DFT results

| crystal | symmetry | case | theory | remark | result | lab value |
|---|---|---|---|---|---|---|
| K2Ge(IO3)6 | R-3 | at 300 K | DFT (r2SCAN) | - | frequency at 50% cumulative lattice thermal conductivity 38 cm-1; frequency at 90% cumulative lattice thermal conductivity 160 cm-1 | - |
| MgZrRh2 | P4/mmm | - | DFT (r2SCAN) | - | quadrupole asymmetry parameter for rhodium 0.00 | - |
| Sr3Zn2Al7 | R-3m | - | DFT (r2SCAN) | - | ρλ along the worst axis 27.6 ×10⁻¹⁶ Ω m² | - |
| GaTe | R-3m | - | r2SCAN with spin–orbit coupling | The undoped crystal's own electrons and holes change the coefficient by 10 μV/K or more up to 10¹⁸ per cm³ at 600 K and up to 10¹⁹ at 900 K, and the second set's often at heavier doping and lower temperature too. Those values, of which some even have their sign reversed, hang on the gap, and on giving electrons and holes the same relaxation time. r2SCAN usually makes a gap too narrow. HSE06 gives these bands a gap of 0.69 eV | intrinsic electron or hole concentration at room temperature 7e+15 cm⁻³; intrinsic electron or hole concentration at 600 K 6.7e+17 cm⁻³; intrinsic electron or hole concentration at 900 K 4.1e+18 cm⁻³ | - |
| Ag2ZnGa2S5 | Cm | -0.5% biaxial strain in the (001) plane | PBEsol+D3(BJ) | - | calculated electronic band gap 0.49 eV | - |
| AgSbF6 | Ia-3 | F interstitial (F(i)) | r2SCAN with HSE06 band edges | further charges may be stable; From another starting structure this defect rearranged the whole cell, so a lower form exists, its energies are upper limits, and its levels may be wrong | ZPL (e⁻ capture at q = 0) 1.94 eV; relaxation energy for electron capture in charge state 0 1.31 eV; average phonon energy for electron capture in charge state 0 46 meV; classical nonradiative multiphonon (NMP) barrier for electron capture in charge state 0 0.08 eV | - |
| CdO | R3m | - | DFT (r2SCAN) | without LO-TO splitting | maximum zone-center phonon frequency (no LO-TO splitting) 460 cm-1 | CdO (rocksalt, Fm-3m): highest zone-centre phonon 262 cm⁻¹ (infrared measurements) |
| Nb5Pd4P4 | I4/m | - | DFT (r2SCAN) | - | free-carrier plasma frequency 2.59 eV; r.m.s. Fermi speed 3.07 ×10⁵ m/s; resistivity–mean free path product (ρλ) 23.9 ×10⁻¹⁶ Ω m²; minimum unscreened plasma frequency 2.55 eV; maximum Drude plasma frequency 2.67 eV; electrical resistivity times electron mean free path (ρ·λ) for transport along the best axis 22.9 ×10⁻¹⁶ Ω m² | - |
| ScCrRh4In2 | P4/mmm | - | r2SCAN with spin–orbit coupling | - | Rh orbital moment for magnetization along the c axis 0.014 Bohr magnetons; orbital magnetic moment of rhodium with spins along the a axis 0.004 Bohr magnetons | - |
| ZnIr2Se4 | Fd-3m | mobile electrons | r2SCAN with spin–orbit coupling | The undoped crystal's own electrons and holes change the coefficient by 10 μV/K or more up to 10¹⁹ per cm³ at 900 K, and the second set's often at heavier doping and lower temperature too. Those values hang on the gap, and on giving electrons and holes the same relaxation time. r2SCAN usually makes a gap too narrow. HSE06 gives these bands a gap of 1.59 eV | max. power factor/τ (Seebeck magnitude ≥ 100 μV/K, T = 300 K) 11 ×10¹⁰ W/(m K² s) | - |
| HfTa2Nb3N6 | P-6m2 | neutral N interstitial (N(i)), 48-atom cell, from the pure elements | PET-MAD-S 1.6 (machine-learned potential) | - | ΔE_f 4.65 eV | - |
| Cu3AsS4 | P-43m | Pd atom occupying a Cu lattice site (Pd(Cu)), 16.7% Pd | hybrid DFT (HSE06) | - | density of states within about 0.4 eV of the Fermi energy 0.171 states/eV per atom | - |